Simulation summary

- Rb2KYbF6 in P21/c: r²SCAN K NQCC (absolute value) 0.779 MHz, position of the highest-frequency peak in the potassium NQR spectrum 0.400 MHz
- ZrTe2S6 in C2/m, -3% biaxial strain in the (001) plane, other dimensions held: HSE06+D3(BJ) theoretical lowest direct bandgap 1.045 eV, energy relative to the unstrained structure 13.54 meV/atom, avg. in-plane stress (+ = tension) -3.431 GPa
- Ti4Ag2Al9Fe in Cmmm, middle impurity pair: r²SCAN (remark: doubtful) pair interaction energy (negative = attractive) 0.159 eV
- Na in Im-3m: optB88-vdW polycrystalline shear modulus G 2.77 GPa, polycrystalline Young's modulus E 7.43 GPa, ν_iso 0.344, single-crystal elastic constant C11 8.8 GPa, single-crystal elastic constant C12 7.5 GPa, single-crystal elastic constant C13 7.5 GPa [experiment: shear modulus = 2.53 GPa (bcc, 298 K), Young's modulus = 3.9 GPa (polycrystal, 295 K, nanoindentation), Poisson's ratio = 0.32 (bcc, polycrystal, derived from measured elastic moduli), C11 = 7.3 GPa (cubic, single crystal, 298 K, adiabatic), C12 = 6.3 GPa (cubic, single crystal, 298 K, adiabatic)]
- CdCrO4 in Cmcm: HSE06+D3 average volume per atom 14.0 Å3/atom [experiment: volume = 14.29 Å³/atom (diffraction)]
- Cr3Si-type Mo3Os: r²SCAN imaginary dielectric function ε2 (interband only) at 0.5 eV 188, imaginary dielectric function ε2 (interband only) at 0.75 eV 131, imaginary dielectric function ε2 (interband only) at 1 eV 64, imaginary dielectric function ε2 (interband only) at 1.25 eV 50, imaginary dielectric function ε2 (interband only) at 1.5 eV 43, imaginary dielectric function ε2 (interband only) at 2 eV 35
- MgScRhO4 in Imma, hole-type charge carriers: HSE06 + spin-orbit coupling Seebeck coefficient S at T = 900 K and doping concentration 1e+18 cm⁻³ 730 μV/K, Seebeck coefficient S at T = 900 K and doping concentration 1e+19 cm⁻³ 532 μV/K, Seebeck coefficient S at T = 900 K and doping concentration 1e+20 cm⁻³ 336 μV/K, Seebeck coefficient S at T = 900 K and doping concentration 1e+21 cm⁻³ 161 μV/K
- Li2ScTlS2Se2 in P1, -2.25% axial strain along [010] at fixed cross-section: GGA-PBEsol frequency of the lowest Γ-point optical mode (negative values denote imaginary frequencies) 53.98 cm⁻¹
- C4H6O6Zn in P21/c: r2SCAN+rVV10 and r2SCAN frequency of the strongest IR mode 2940 cm⁻¹, IIR of the strongest band 3912 km/mol, total IR intensity 16413 km/mol, maximum polar LO phonon wavenumber 3219 cm⁻¹
- Rb3NpSn2Te6 in C2/m, 237Np Mössbauer parameters: r2SCAN+rVV10 δIS (Np, rel. to NpAl2) 3 mm/s
- Hf2Ta2B2C3 (01-13) in P-3m1: r²SCAN vacuum work function 3.68 eV
- RhAsSe in P213: DFT-LDA frequency of the lowest Γ-point optical mode (negative values denote imaginary frequencies) 125.0 cm⁻¹, relative permittivity εr (electronic contribution, averaged over directions) 20.79, directionally averaged long-wavelength refractive index 4.560, birefringence Δn (ne − no) 0.000